Simulation summary

r²SCAN gives FeRh₂Pt₆ (space group P4₂/mnm, #136) a distance to the convex hull of 2 meV/atom, a cohesive energy per atom of 5.67 eV/atom, a density of states at the Fermi level of 0.83 per eV per atom, an unenhanced Sommerfeld coefficient γ of 17.55 mJ/(mol K²), a mass density of 18.01 g/cc and a heat of formation with spin-orbit effects included of -0.149 eV/atom.
r²SCAN predicts that Y2Mo4Ga3C3 (space group C2/c) has a distance to the convex hull of 0.0 meV/atom, a cohesive energy per atom of 5.62 eV/atom, a density of states at the Fermi level of 0.42 per eV per atom, an unenhanced Sommerfeld coefficient γ of 11.8 mJ/(mol K²) and a mass density of 7.53 g/cc.
r²SCAN gives Ce₂Ni₅Zn₂ (space group R3̄m, #166) a distance to the convex hull of 42 meV/atom, a cohesive energy per atom of 4.12 eV/atom, a density of states at the Fermi level of 1.07 per eV per atom, an unenhanced Sommerfeld coefficient γ of 22.68 mJ/(mol K²) and a mass density of 8.75 g/cc.
r2SCAN, harmonic predicts that Sr₂Ag₂ZrS₅ (space group C2/m, #12) has a first phonon band gap edge ratio from r2SCAN (upper/lower, 1 when there is no gap) of 1, a r2SCAN zero-point vibrational energy of 29.6 meV/atom and a phonon entropy at 298 K calculated with r2SCAN of 372 J/(mol K).
r2SCAN+rVV10 predicts that ordered Mg₀.₅Zn₀.₅Te (space group P4̄m2, #115) has a heat capacity at 50 K and constant volume of 20.0 J/(mol K), a heat capacity at 100 K and constant volume of 34.6 J/(mol K), a heat capacity at 200 K and constant volume of 44.6 J/(mol K), a heat capacity at 298 K and constant volume of 47.4 J/(mol K), a heat capacity at 600 K and constant volume of 49.2 J/(mol K) and a heat capacity at 1000 K and constant volume of 49.6 J/(mol K).
r2SCAN, harmonic, at constant volume predicts that orthorhombic LiInS₂ has a molar heat capacity at constant volume at 298 K (harmonic, r²SCAN) of 88.4 J/(mol K). As measured, it has a heat capacity of 92.92 J/(mol K) (orthorhombic wurtzite-type (beta-NaFeO2 type), 300 K, calorimetry with Al2O3 reference).
r²SCAN predicts that Sr2Pd6SnB (space group R-3m) has a distance to the convex hull of 11 meV/atom, a cohesive energy per atom of 4.38 eV/atom, a density of states at the Fermi level of 0.39 per eV per atom, an unenhanced Sommerfeld coefficient γ of 9.2 mJ/(mol K²), a mass density of 8.01 g/cc and a heat of formation with spin-orbit effects included of -0.616 eV/atom.
r2SCAN+rVV10 predicts that non-crystalline tantalum gallium titanium silicon oxide (Ta₀.₃₈Ga₀.₂₆Ti₀.₂₂Si₀.₁₄O₂.₀₆) (remark: a learned potential made the glass) has a vibrational entropy (300 K) of 2.25 k_B per atom and an energy of zero-point motion of 77.1 meV/atom.
r²SCAN predicts that Ge(SeO3)2 (space group Pa-3) has a vibrational entropy at 50 K of 12.6 J/(mol K), a vibrational entropy at 100 K of 44.1 J/(mol K), a vibrational entropy at 200 K of 110.7 J/(mol K), a vibrational entropy at 298 K of 168.3 J/(mol K), a vibrational entropy at 600 K of 297.9 J/(mol K) and a vibrational entropy at 1000 K of 405.0 J/(mol K).
r²SCAN gives CaCoAs2 (space group P4/nmm) a distance to the convex hull of 58 meV/atom, a cohesive energy per atom of 3.83 eV/atom, a density of states at the Fermi level of 0.45 per eV per atom, an unenhanced Sommerfeld coefficient γ of 4.24 mJ/(mol K²) and a mass density of 5.43 g/cc.
PBEsol+DMFT predicts that TiZrVTe₆ (space group Cm, #8) has an electronic specific heat coefficient of 52.119 mJ/(mol K²).
r²SCAN predicts that Mg₆NiRh₅ (space group Immm, #71) has a distance to the convex hull of 6 meV/atom, a cohesive energy per atom of 3.93 eV/atom, a density of states at the Fermi level of 0.44 per eV per atom, an unenhanced Sommerfeld coefficient γ of 12.4 mJ/(mol K²) and a mass density of 6.82 g/cc.
GGA-PBEsol predicts that wurtzite GaP (space group P6₃mc, #186) has an absolute entropy at 298.15 K of 52.82 J/(mol K). Experimentally, GaP (F-43m) has a standard entropy of 12.5 cal/(mol K) (298 K).
r²SCAN gives CaPd2PtB (space group P4/mmm) a distance to the convex hull of 66 meV/atom, a cohesive energy per atom of 5.07 eV/atom, a density of states at the Fermi level of 0.56 per eV per atom, an unenhanced Sommerfeld coefficient γ of 6.55 mJ/(mol K²), a mass density of 9.75 g/cc and a heat of formation with spin-orbit effects included of -0.628 eV/atom.
PBEsol+DMFT gives TiRu2RhAl2 (space group Cmmm) an electronic specific heat coefficient of 5.304 mJ/(mol K²).
r²SCAN predicts that TiNb2Cu (space group P4mm) has a distance to the convex hull of 103 meV/atom, a cohesive energy per atom of 5.33 eV/atom, a density of states at the Fermi level of 0.91 per eV per atom, an unenhanced Sommerfeld coefficient γ of 8.56 mJ/(mol K²) and a mass density of 7.63 g/cc.